Calculations on Pd9PtSb2 (No. 123) with r2SCAN meta-GGA yield a distance to the convex hull of 37 meV per atom, a cohesive energy (E_coh) of 4.24 eV/atom, an electronic DOS g(E_F) of 0.59 per eV per atom, a bare electronic specific heat coefficient γ of 16.7 mJ/(mol K²), a density of 12.23 g cm⁻³ and a ΔE_f with SOC of -0.267 eV/atom.
Calculations on HfVRh4Zn2 (No. 123) with r2SCAN meta-GGA yield a distance to the convex hull of 16 meV per atom, a cohesive energy (E_coh) of 5.16 eV/atom, an electronic DOS g(E_F) of 0.42 per eV per atom, a bare electronic specific heat coefficient γ of 7.92 mJ/(mol K²), a density of 11.25 g cm⁻³ and a ΔE_f with SOC of -0.690 eV/atom.
With r²SCAN+U, we obtain for perovskite HoVO3 an entropy of lattice vibrations at 50 K of 6.0 J/(mol K), an entropy of lattice vibrations at 100 K of 23.0 J/(mol K), an entropy of lattice vibrations at 200 K of 61.5 J/(mol K), an entropy of lattice vibrations at 298 K of 96.0 J/(mol K), an entropy of lattice vibrations at 600 K of 171.5 J/(mol K) and an entropy of lattice vibrations at 1000 K of 232.5 J/(mol K).
With r2SCAN meta-GGA, we obtain for Ni4Ge3Si (P21/m) an isochoric molar heat capacity at 50 K of 36.0 J/(mol K), an isochoric molar heat capacity at 100 K of 105.6 J/(mol K), an isochoric molar heat capacity at 200 K of 165.6 J/(mol K), an isochoric molar heat capacity at 298 K of 182.4 J/(mol K), an isochoric molar heat capacity at 600 K of 195.2 J/(mol K) and an isochoric molar heat capacity at 1000 K of 197.6 J/(mol K).
Calculations on LiHoO2 (P21/c) with r2SCAN meta-GGA yield an isochoric molar heat capacity at 50 K of 11.6 J/(mol K), an isochoric molar heat capacity at 100 K of 31.6 J/(mol K), an isochoric molar heat capacity at 200 K of 62.8 J/(mol K), an isochoric molar heat capacity at 298 K of 78.4 J/(mol K), an isochoric molar heat capacity at 600 K of 93.6 J/(mol K) and an isochoric molar heat capacity at 1000 K of 97.6 J/(mol K).
Calculations on Sr3Zn2Si2 (No. 12) with r2SCAN meta-GGA yield a distance to the convex hull of 84 meV per atom, a cohesive energy (E_coh) of 2.90 eV/atom, an electronic DOS g(E_F) of 0.52 per eV per atom, a bare electronic specific heat coefficient γ of 8.54 mJ/(mol K²) and a density of 3.98 g cm⁻³.
With r2SCAN meta-GGA, we obtain for Rh2CrGa (No. 139) a distance to the convex hull of 0.0 meV per atom, a cohesive energy (E_coh) of 4.80 eV/atom, an electronic DOS g(E_F) of 0.42 per eV per atom, a bare electronic specific heat coefficient γ of 3.96 mJ/(mol K²) and a density of 10.02 g cm⁻³.
With PBEsol+DMFT, we obtain for MnGa12 (No. 204) an electronic specific-heat coefficient γ of 23.00 mJ/(mol K²).
Calculations on Sr2Pd2Ga (No. 71) with r2SCAN meta-GGA yield a distance to the convex hull of 20 meV per atom, a cohesive energy (E_coh) of 3.62 eV/atom, an electronic DOS g(E_F) of 0.42 per eV per atom, a bare electronic specific heat coefficient γ of 5.00 mJ/(mol K²) and a density of 6.26 g cm⁻³.
Calculations on LaNi2GaSb (No. 129) with r2SCAN meta-GGA yield a distance to the convex hull of 100 meV per atom, a cohesive energy (E_coh) of 4.44 eV/atom, an electronic DOS g(E_F) of 0.54 per eV per atom, a bare electronic specific heat coefficient γ of 6.30 mJ/(mol K²), a density of 7.95 g cm⁻³ and a ΔE_f with SOC of -0.712 eV/atom.
With r2SCAN meta-GGA, we obtain for Sr(BH4)2 (Pbcn) an isochoric molar heat capacity at 50 K of 26 J/(mol K), an isochoric molar heat capacity at 100 K of 57 J/(mol K), an isochoric molar heat capacity at 200 K of 94 J/(mol K), an isochoric molar heat capacity at 298 K of 117 J/(mol K), an isochoric molar heat capacity at 600 K of 170 J/(mol K) and an isochoric molar heat capacity at 1000 K of 214 J/(mol K).
With r2SCAN meta-GGA, we obtain for Ca6Sn2NH (No. 225) an entropy of lattice vibrations at 50 K of 33 J/(mol K), an entropy of lattice vibrations at 100 K of 106 J/(mol K), an entropy of lattice vibrations at 200 K of 223 J/(mol K), an entropy of lattice vibrations at 298 K of 305 J/(mol K), an entropy of lattice vibrations at 600 K of 466 J/(mol K) and an entropy of lattice vibrations at 1000 K of 590 J/(mol K).
With r2SCAN meta-GGA, we obtain for alpha-silicon nitride (Si3N4) an entropy of lattice vibrations at 50 K of 0.7 J/(mol K), an entropy of lattice vibrations at 100 K of 6.3 J/(mol K), an entropy of lattice vibrations at 200 K of 30.8 J/(mol K), an entropy of lattice vibrations at 298 K of 60.2 J/(mol K), an entropy of lattice vibrations at 600 K of 143.5 J/(mol K) and an entropy of lattice vibrations at 1000 K of 221.9 J/(mol K). Measurements on Si3N4 (phase not stated) find a standard entropy of 64.2 J/(mol K) (298.15 K).
With r²SCAN+DMFT at 600 K with a fixed double counting, we obtain for MnGa4 (No. 229) a magnetic-ion character at the poorer band edge in DMFT, set to 0 if gapless or if a wide band determines the gap of 0.00 % and an electronic heat capacity coefficient by DMFT of 17.0 mJ/(mol K²). In experiments on MnGa4 (Im-3m), the Sommerfeld coefficient is 9.15 mJ/(mol K²) (at low temperatures, by relaxation calorimetry, on several crystals glued together).
Calculations on pyrochlore lanthanum hafnium oxide (La2Hf2O7) with r2SCAN meta-GGA yield an entropy of lattice vibrations at 50 K of 22 J/(mol K), an entropy of lattice vibrations at 100 K of 73 J/(mol K), an entropy of lattice vibrations at 200 K of 174 J/(mol K), an entropy of lattice vibrations at 298 K of 255 J/(mol K), an entropy of lattice vibrations at 600 K of 425 J/(mol K) and an entropy of lattice vibrations at 1000 K of 560 J/(mol K). Measurements on it find a standard entropy of 246.9 J/(mol K) (298.15 K, adiabatic calorimetry).
Calculations on Ba5IrAg2 (No. 15) with r2SCAN meta-GGA yield a distance to the convex hull of 47 meV per atom, a cohesive energy (E_coh) of 3.08 eV/atom, an electronic DOS g(E_F) of 0.56 per eV per atom, a bare electronic specific heat coefficient γ of 10.56 mJ/(mol K²), a density of 5.49 g cm⁻³ and a ΔE_f with SOC of -0.184 eV/atom.
With PBEsol+DMFT, we obtain for FeNi3Si2 (No. 187) an electronic specific-heat coefficient γ of 16.158 mJ/(mol K²).
Calculations on CaNiPdAs2 (No. 119) with r2SCAN meta-GGA yield a distance to the convex hull of 54 meV per atom, a cohesive energy (E_coh) of 4.03 eV/atom, an electronic DOS g(E_F) of 0.41 per eV per atom, a bare electronic specific heat coefficient γ of 4.85 mJ/(mol K²) and a density of 6.66 g cm⁻³.
Calculations on Ba2Ca4N (No. 139) with r2SCAN meta-GGA yield a distance to the convex hull of 62 meV per atom, a cohesive energy (E_coh) of 2.78 eV/atom, an electronic DOS g(E_F) of 0.59 per eV per atom, a bare electronic specific heat coefficient γ of 9.66 mJ/(mol K²) and a density of 2.55 g cm⁻³.
With r2SCAN meta-GGA, we obtain for Nb9Pt4Ga (No. 140) a distance to the convex hull of 14 meV per atom, a cohesive energy (E_coh) of 6.48 eV/atom, an electronic DOS g(E_F) of 0.73 per eV per atom, a bare electronic specific heat coefficient γ of 24.2 mJ/(mol K²), a density of 11.78 g cm⁻³ and a ΔE_f with SOC of -0.527 eV/atom.
With r2SCAN meta-GGA, we obtain for Ca2RhHfO6 (No. 14) an entropy of lattice vibrations at 50 K of 9 J/(mol K), an entropy of lattice vibrations at 100 K of 45 J/(mol K), an entropy of lattice vibrations at 200 K of 129 J/(mol K), an entropy of lattice vibrations at 298 K of 202 J/(mol K), an entropy of lattice vibrations at 600 K of 355 J/(mol K) and an entropy of lattice vibrations at 1000 K of 478 J/(mol K).
Calculations on NaHg6In (No. 65) with r2SCAN meta-GGA yield a distance to the convex hull of 14 meV per atom, a cohesive energy (E_coh) of 0.89 eV/atom, an electronic DOS g(E_F) of 0.28 per eV per atom, a bare electronic specific heat coefficient γ of 5.36 mJ/(mol K²), a density of 11.03 g cm⁻³ and a ΔE_f with SOC of -0.103 eV/atom.
With r2SCAN meta-GGA, we obtain for AuAl with 6/12 of the Al sublattice occupied by Ga a reaction volume change ΔV/V_0 (elements → compound) of -0.324 %, a Δ_fH of -0.312 eV/atom and an energy above the convex hull of competing phases of -0.00078 eV/atom.
Calculations on Ta3P6TeO24 (No. 146) with r2SCAN meta-GGA yield an isochoric molar heat capacity at 50 K of 109 J/(mol K), an isochoric molar heat capacity at 100 K of 245 J/(mol K), an isochoric molar heat capacity at 200 K of 439 J/(mol K), an isochoric molar heat capacity at 298 K of 558 J/(mol K), an isochoric molar heat capacity at 600 K of 734 J/(mol K) and an isochoric molar heat capacity at 1000 K of 802 J/(mol K).